formula, symmetry, case, observed, functional, result
ZrHfNb2N4, P-6m2, -, -, PBEsol, lowest optical phonon at the zone centre (negative if imaginary) 92.25 cm⁻¹; resistivity from phonons at 300 K (in the basal plane) 34.70 μΩ cm; resistivity from phonons at 300 K (along c) 17.93 μΩ cm; electron-phonon coupling constant λ 0.455; electrons' mean free path at 300 K 5.665 nm
tetragonal ThCe, "P4/nmm, #129", -, -, r²SCAN, bulk modulus 19 GPa
tetragonal AlZnNaN2, "P42/m, #84", -, -, r²SCANh, volume 14.0 Å³/atom
orthorhombic Mn2BaO3, "Immm, #71", "double counting: following, kelvin: 600", -, PBEsol+DMFT at 600 K, "magnetic ions' share of the states at the poorer edge of the gap by DMFT, taken as 0 if there is no gap or a wide band sets it 0.0 %; mean lasting moment of the Mn atoms by DMFT 4.8 μB"
triclinic FeSiF6, "P-1, #2", -, -, r²SCAN+U, volume 11.4 Å³/atom
trigonal Fe2AgNaO4, "P-3m1, #164", -, -, r²SCAN+U, largest atomic moment 4.01 μB; magnetisation 0.00 T; lead of parallel spins over the best other order -3 meV per magnetic atom
hexagonal NbO, "P-62m, #189", -, -, PBE, bulk modulus 218 GPa
monoclinic YCI, "C2/m, #12", "isolated sheet, thickness 1 layer", -, LDA, cleavage energy 0.13 J/m2
alpha-Zr, "P63/mmc, #194", -, -, r²SCAN, "density of states within about 0.2 eV of the Fermi level 0.840 states/eV per atom; Drude plasma energy (mean over directions) 4.032 eV; Drude plasma energy (in the basal plane) 3.907 eV; Drude plasma energy (along c) 4.270 eV; resistivity times mean free path, ρλ (mean over directions) 14.73 10⁻¹⁶ Ω m²; resistivity times mean free path, ρλ (in the basal plane) 16.66 10⁻¹⁶ Ω m²"
tetragonal Mn2BaSbAs, "I4mm, #107", -, -, r²SCAN, largest atomic moment 4.00 μB; magnetisation 0.00 T; lead of parallel spins over the best other order -364 meV per magnetic atom
trigonal LaCaNaBr6, "P312, #149", -, -, PET-MAD-S 1.6 (machine-learned potential), elastic constant C44 15.21 GPa
cubic Li2O, "Fm-3m, #225", -, volume = 8.26 Å³/atom (diffraction), RPBE, volume 8.8 Å³/atom